Calculated properties

We ran PBE+U on MnAl<sub>2</sub>O<sub>4</sub> spinel and found that its Mn spin moment is 4.03 Bohr magnetons. Experiment gives it an ordered moment of 3.3 μB (spinel, for Mn, neutron diffraction). We ran revTPSS on chalcopyrite MnGeP<sub>2</sub> and found that its Mn spin moment is 3.58 Bohr magnetons. We ran r²SCAN on hauerite (MnS<sub>2</sub>) [Pa-3] and found that its Mn spin moment is 4.28 Bohr magnetons. As measured, it has an ordered moment of 5 μB (for Mn, 4.2 K). When hexagonal Mn<sub>5</sub>Si<sub>3</sub> is calculated with r²SCAN, the Mn spin moment is 3.25 Bohr magnetons. Experimentally, Mn5Si3 (P63/mcm) has an ordered moment of 2.3 μB (for Mn, the largest of the sites' moments).